When AlZnAgPd in P4/nmm is calculated with MACE-MPA-0 (machine-learned potential), the volume is 15.3 Å³ per atom.
When CuS2O6F2 in P-1 is calculated with r2SCAN+rVV10, the volume is 12.7 Å³ per atom.
When PtPdNi6Si4 in Pm is calculated with r²SCAN, the volume is 11.7 Å³ per atom.
We ran r2SCAN+D4 on V2HgO6 in Cmce and found that its volume is 14.2 Å³ per atom. In the lab, V2HgO6 (Pbca) shows a volume of 11.81 Å³/atom (diffraction).
When Zr2LaKO6 in P4/mmm is calculated with SevenNet-0 (machine-learned potential), the volume is 14.6 Å³ per atom.
We ran HSE06 on ordered In0.25Ga0.75As in Pm and found that its volume is 24.3 Å³ per atom.
When CaTmAgTe3 in P21/m is calculated with r2SCAN+rVV10, the volume is 29.1 Å³ per atom.
We ran r²SCAN on CdHf in P4/nmm and found that its volume is 21.4 Å³ per atom.
We ran r2SCAN+U on NiMn2Fe3P6O24 in P1 and found that its volume is 11.9 Å³ per atom.
When Au2PbGeO4 in I222 is calculated with HSE06, the volume is 17.3 Å³ per atom.
When CeRu2As2 in I4/mmm is calculated with LDA, the volume is 17.2 Å³ per atom.
When Bi2S2Se in Immm is calculated with r²SCAN, the volume is 30.1 Å³ per atom.